How well do first-principles methods describe alpha-TeO2 (P41212)?

Heat capacity at 300 K
- calculated, r2SCAN: 60.3 J/(K mol TeO2)
- lab: 16 cal/(mol K) (heat capacity, 298 K)
- lab: 63.9 J/(mol K) (heat capacity, 298 K)
- lab: 15.89 cal/(mol K) (heat capacity, 298 K)
- lab: 15.268 cal/(mol K) (heat capacity, 298 K)

Longitudinal speed of sound
- calculated, r2SCAN: 3.38 km/s
- lab: 3.512 km/s (tetragonal, 298 K, Hill average from single-crystal constants, ultrasonic pulse)
- lab: 3.472 km/s (tetragonal, 293 K, Hill average from single-crystal constants, ultrasonic pulse)

Direct gap
- calculated, r²SCAN+rVV10, corrected for spin-orbit coupling: 3.42 eV
- calculated, r2SCAN: 3.50 eV
- calculated, revPBE+D3: 3.03 eV
- calculated, LDA: 3.01 eV
- calculated, vdW-DF-cx: 2.97 eV
- calculated, DD-RSH-CAM with spin-orbit coupling, on the r²SCAN structure: 4.85 eV
- calculated, r²SCAN+D3: 3.53 eV
- calculated, LC-ωPBE, on the r²SCAN structure: 9.27 eV
- calculated, an optimally tuned hybrid with spin-orbit coupling, on the r²SCAN structure: 4.55 eV
- calculated, TASK, on the r²SCAN structure: 4.15 eV
- calculated, PBEsol: 2.93 eV
- calculated, PBE0: 4.94 eV
- calculated, PBE: 2.88 eV
- calculated, r²SCAN+D3(BJ): 3.54 eV
- lab: 3.79 eV (smallest direct gap, alpha-TeO2 (paratellurite), powder, diffuse reflectance spectroscopy)